Calculated properties

r²SCAN predicts that Hf₄AuInN₂ [P6̄m2, no. 187] has a compression modulus of 172 GPa.
r²SCAN gives Li₅Sn [P6/mmm, no. 191] a compression modulus of 24 GPa.
PBEsol predicts that Ba₉Nb₅Mo₇O₃₆ [C2, no. 5] has a compression modulus of 198 GPa.
r²SCAN predicts that La₂Pd₃AgSi₄ [P4̄m2, no. 115] has a compression modulus of 122 GPa.
r2SCAN+rVV10 predicts that CuSn2Sb3 [Cc] has a compression modulus of 52 GPa.
PBEsol, Reuss's bound at 300 K, on the crystal relaxed again in that predicts that perovskite calcium stannate has a compression modulus of 149 GPa. Experiment gives it a bulk modulus of 163 GPa (high-pressure diffraction).
r²SCAN predicts that K₂ZrTeO₆ [Fm3̄m, no. 225] has a compression modulus of 169 GPa.
SevenNet-l3i5 (machine-learned potential) gives BeMg₃Se₂Te₂ [Pmm2, no. 25] a compression modulus of 40 GPa.
r²SCAN predicts that YPS [Pnma, no. 62] has a compression modulus of 85 GPa.
r2SCAN+U gives Cr₂ThO₄ [I4₁/a, no. 88] a compression modulus of 177 GPa.
PBEsol gives CdIn2O4 [P-42m] a compression modulus of 67 GPa.
SevenNet-l3i5 (machine-learned potential) predicts that MnFe6Al5 [Cmmm] has a compression modulus of 202 GPa.